Computed values

r2SCAN+rVV10 shifted to the HSE06 gap run on Tl2CeSmS4 [P2/m, #10] (remark: 4f levels left out) finished: calculated absorption onset relative to the band gap = 0.27 eV, absorption threshold for vertical transitions at α = 10 μm⁻¹ = 4.81 eV, direct-transition absorption coefficient α(589 nm) = 0.00 per μm, ideal solar cell efficiency for a 0.5 μm thick absorber with direct absorption only = 7.8 %
r2SCAN+SOC run on Ag2CuAsSe4 [I-4] (remark: The undoped crystal's own electrons and holes change the coefficient by 10 μV/K or more up to 10¹⁹ per cm³ at 300 K, up to 10²⁰ at 600 K and up to 10²⁰ at 900 K, and the second set's often at heavier doping and lower temperature too. Those values, of which some even have their sign reversed, hang on the gap, and on giving electrons and holes the same relaxation time. r2SCAN can close a real gap. HSE06 gives these bands a gap of 0.41 eV) finished: intrinsic thermopower at 300 K with a scattering rate proportional to the density of states = -61 uV/K, intrinsic thermopower at 600 K with a scattering rate proportional to the density of states = -31 uV/K, intrinsic thermopower at 900 K with a scattering rate proportional to the density of states = -22 uV/K
r²SCAN run on Hf2Ir3Al9 [Cmcm] finished: N(EF) = 0.089 per eV per atom
r²SCAN run on BiZn2IrO8 [Cmmm, #65] finished: volume = 11.5 Å³/atom
r²SCAN run on La2Ni4PdP3 [P-4m2, #115] finished: ρλ product along the least favorable axis = 40.6 ×10⁻¹⁶ Ω m²
r²SCAN run on SrAg2PbS4 [I-42m, #121], uniaxial strain ∥ [100]: +0.75% finished: volume = 23.8 Å³/atom
r2SCAN+rVV10 run on BaCaMgSbP [Cmc21], at 600 K finished: intragranular κ_lat along the a axis (grain size 100 nm) = 1.6 W/(m·K), b-axis κph within one 100 nm crystallite = 0.80 W/(m·K), intragrain lattice thermal conductivity along c for a grain size of 100 nm = 0.85 W/(m·K)
r2SCAN+rVV10 run on RuAl(110)/NaF(110) finished: vertical distance across the interface = 2.26 angstrom
LDA run on LiHfIrPb [F-43m, #216] finished: volume = 16.5 Å³/atom
r²SCAN run on La6RhIr2Pd [R3] finished: interband contribution to ε2 at 3 eV = 15, interband contribution to ε2 at 5 eV = 7.7
PET-OMAD-S (machine-learned potential) run on CaIn4Bi2 [C2/m] finished: min. optical phonon freq. at Γ (imag. as negative) = 39.99 cm^-1
r2SCAN+rVV10 run on C12H40As2Mn3N8S8 [P-1, #2] finished: C45 = 2.0 GPa, C46 = -0.7 GPa, C56 = 1.4 GPa
r²SCAN run on LaIrPtGe2 [P4/nmm, #129] finished: colour parameter L* = 73, CIE 1976 a* coordinate = -2, CIE 1976 b* coordinate = 0.00, CIELAB chroma C* = 2
r²SCAN run on YCu6O8 [Fm-3m, #225] finished: colour parameter L* = 52, CIE 1976 a* coordinate = 5, CIE 1976 b* coordinate = 2, CIELAB chroma C* = 5
r2SCAN+rVV10 with dielectric-dependent hybrid r2SCAN band edges run on I-42d CuGaTe2(110) on P-4m2 InGaAs2(100) [zincblende (110)] (remark: not checked against measurements) finished: valence band offset (film relative to the substrate) = 0.24 eV, conduction band offset (film relative to the substrate) = 0.79 eV
r²SCAN run on Bi3ScO6 [R-3, #148], (10-10) slab, top layer Bi, then Bi, O (out of 3 O), O, 2 O (out of 3 O) and BiO finished: calculated surface electronic gap = 2.70 eV
r²SCAN run on LiPd6Pt [Fm-3m] finished: small-sphere absorption in water over the 400–700 nm range = 17 μm²/μm³, small-sphere absorption in water over the 700–1350 nm range = 2.0 μm²/μm³
r2SCAN+rVV10 with HSE06 band edges run on BiIn2GaS6 [P2_1/m, #11], Pb substitutional on Bi (Pb_Bi), at the allowed chemical potentials that minimize its formation energy (remark: further charges may be stable) finished: formation energy at the VBM for charge state +3 = -0.42 eV, formation energy at the VBM for charge state +2 = 0.15 eV, formation energy at the VBM for charge state +1 = 0.58 eV, formation energy at the VBM for charge state 0 = 1.38 eV, formation energy at the VBM for charge state -1 = 1.64 eV
r2SCAN+rVV10 run on Sc7CBr12 [R3, #146] finished: compression modulus = 33 GPa
r²SCAN run on Ca2Rh3Ga [R-3m] finished: ρλ product along the least favorable axis = 17.4 ×10⁻¹⁶ Ω m²
rVV10 run on TaPtSe3Te [Cm, #8], isolated sheet, 4-layer finished: energy of cleavage = 0.48 J/m2
vdW-DF run on Hf4Pd2AgAu5 [I4mm, #107], I4mm atomic arrangement with 10% mixed pairs (remark: doubtful: it includes the strain energy of another functional's geometry) finished: heat of formation = -0.54 eV per atom
r²SCAN run on BaCrS3 [Pnma, #62] finished: magnitude of the Cr quadrupole coupling constant = 9.22 MHz, highest ν_NQR(Cr) = 4.61 MHz
r²SCAN run on Pt9CuIn2 [P4/mmm, #123] finished: colour parameter L* = 85, CIE 1976 a* coordinate = -2, CIE 1976 b* coordinate = 6, CIELAB chroma C* = 6
r2SCAN+rVV10 run on Ge44Sb20Te30Se6 glass (remark: a learned potential made the glass) finished: constant-volume specific heat (harmonic approximation, 500 K) = 0.248 kJ/(kg K), constant-volume specific heat (harmonic approximation, 600 K) = 0.249 kJ/(kg K)
r²SCAN run on RbBeCrS3 [Cmcm] finished: effective mass of holes in the a direction = 0.51 m0, mh* along c = 7.5 m0, b-axis hole mass mh,b = 18 m0
r²SCAN run on NiCuSn2 [P-3m1, #164] finished: ωp = 6.99 eV, Fermi velocity vF (rms) = 9.40 ×10⁵ m/s, resistivity–mean free path product (ρλ) = 9.71 ×10⁻¹⁶ Ω m², ωp,min = 5.82 eV, ħω_p (max) = 7.51 eV, product of resistivity and electron mean free path along the most favourable axis = 8.77 ×10⁻¹⁶ Ω m²
HSE06 run on RbSc2Br6 [C2/m, #12] finished: magnitude of the largest Sc magnetic moment within atomic spheres = 0.33 μB
r2SCAN+rVV10 run on amorphous Ge34S36Te30 (remark: a learned potential made the glass) finished: density d = 4.15 g/cm3
HSE06 run on Rh2CuSn [P4/mmm, #123] finished: volume = 14.6 Å³/atom [measured: Rh2CuSn (Fm-3m): volume = 14.51 Å³/atom (diffraction)]
r2SCAN+rVV10 with HSE06 band edges run on Cd2ZnTe3 [Cc], Li on Cd's site, site 4a at 0 0.08 0, in the growth that favours it most finished: defect formation energy at mid-gap = 0.08 eV
r²SCAN run on MgSeO4 [Cmcm] finished: largest phonon frequency in the Brillouin zone = 993 cm^-1, highest LO phonon frequency at Γ = 993 cm^-1, average phonon frequency ⟨ω⟩ = 424 cm^-1, Debye characteristic temperature from the first moment of the phonon spectrum = 814 K, widest phononic band gap = 236 cm^-1, vibrational energy at 0 K = 78.9 meV per atom